chalcopyrite CdSiAs2: theory against experiment

Formation energy. Measurements give -74.5 kJ/mol, or -0.193 eV/atom (formation enthalpy). Calculations give -0.088 eV/atom with vdW-DF2, -0.101 eV/atom with GGA-PBEsol, -0.189 eV/atom with r2SCAN+rVV10, -0.066 eV/atom with SOGGA, -0.195 eV/atom with r2SCAN+D3, -0.123 eV/atom with MS1, -0.1 eV/atom with DFT-LDA, -0.193 eV/atom with PBE0, -0.189 eV/atom with HSE, -0.204 eV/atom with r²SCAN, -0.131 eV/atom with GGA-PBE, -0.108 eV/atom with AM05, -0.192 eV/atom with HSEsol and -0.06 eV/atom with PET-OMat-S+D3(BJ) (machine-learned potential).

Entropy at 300 K. In the lab it is 150.8 J/(mol K) (standard entropy). Calculations give 135.7 J/(K mol CdSiAs2) with GGA-PBEsol, 135.8 J/(K mol CdSiAs2) with PET-OMAD-S (machine-learned potential) and 132.6 J/(K mol CdSiAs2) with r²SCAN.

Density. Experiment gives 5.117 g/cm³ (chalcopyrite, X-ray). Calculations give 4.97 g/cm³ with rev-vdW-DF2, 5.07 g/cm³ with r2SCANh, 4.863 g/cm³ with GGA-PBE, 5.24 g/cm³ with HSE06+D3, 5.074 g/cm³ with GGA-PBEsol, 5.03 g/cm³ with HSE, 5.08 g/cm³ with SCAN, 5.17 g/cm³ with HSEsol, 5.033 g/cm³ with r²SCAN, 5.09 g/cm³ with r2SCAN+rVV10 and 5.09 g/cm³ with r2SCAN+D4.

Band gap. Experiment gives 1.52 eV. Calculations give 1.46 eV with mBJ, 0.59 eV with GGA-PBEsol, 0.58 eV with DFT-LDA, 1.44 eV with HSE, 0.76 eV with PBEsol+D3, 1.46 eV with PBEsol-1/2, on the r2SCAN structure, 1.49 eV with GW (G0W0@r2SCAN), 0.85 eV with revPBE+D3, 2.04 eV with PBE0, 1.20 eV with PBEsol with ACBN0's U's, on the r2SCAN structure, 1.06 eV with MS-B86bl, 1.29 eV with HSE06@PBE, 1.73 eV with TASK, on the r2SCAN structure and 1.71 eV with QSGW, on the r2SCAN structure.

Lattice constant a. In the lab it is 5.884 Å (chalcopyrite, 298 K), 5.885 Å (experimental value quoted from earlier work) and 5.883 Å (chalcopyrite, 298 K). Calculations give 5.876 Å with GGA-PBEsol, 5.991 Å with B3LYP, 5.886 Å with r2SCAN0, 6.021 Å with revPBE, 5.978 Å with GGA-PBE, 5.92 Å with r²SCAN, 5.913 Å with PBE0, 5.809 Å with DFT-LDA, 5.897 Å with r2SCAN+D4, 5.945 Å with r2SCAN-L, 5.914 Å with HSE, 6.04 Å with RPBE, 5.933 Å with rev-vdW-DF2 and 5.877 Å with OFR2.

Hole mobility at 300 K. In the lab it is 500 cm²/(V s) (chalcopyrite). Calculations give 578.4 cm²/(V s) with PBEsol on HSE06 bands + SOC.

Lattice constant c. Experiment gives 10.881 Å (chalcopyrite, 298 K), 10.882 Å (chalcopyrite, 298 K) and 10.88 Å. Calculations give 10.79 Å with HSE06+D3, 10.87 Å with r2SCAN+D3, 10.77 Å with revPBE+D3, 10.94 Å with r²SCAN, 10.89 Å with r2SCAN+D4, 10.95 Å with HSE, 10.95 Å with PBE0, 10.93 Å with OFR2, 10.96 Å with GGA-PBEsol, 10.9 Å with DFT-LDA, 10.94 Å with r2SCAN-L, 10.89 Å with r2SCAN0, 11.1 Å with GGA-PBE and 11.34 Å with BLYP.

Electronic dielectric constant. Measurements give 11.6 (in the basal plane). Calculations give 14.3 with GGA-PBE, 10.7 with r2SCAN shifted to the HSE06 gap, 13.4 with PBE+D3, 11.2 with r2SCAN+D3, 10.6 with HSE, 13.7 with DFT-LDA, 10.58 with HSE06, on the structure from r2SCANh, 11.38 with r²SCAN, 10.7 with r2SCAN with independent particles and HSE06's gap, on the r2SCAN structure, 11.1 with B3LYP, 14.3 with revPBE, 13.8 with GGA-PBEsol, 10.68 with HSEsol and 10.3 with PBE0.

Melting point. Measurements give 850 °C, or 1123 K (chalcopyrite) and 857 °C, or 1130 K (or peritectic or liquidus temperature). Calculations give 1178 K with r²SCAN and 889.6 K with GGA-PBEsol.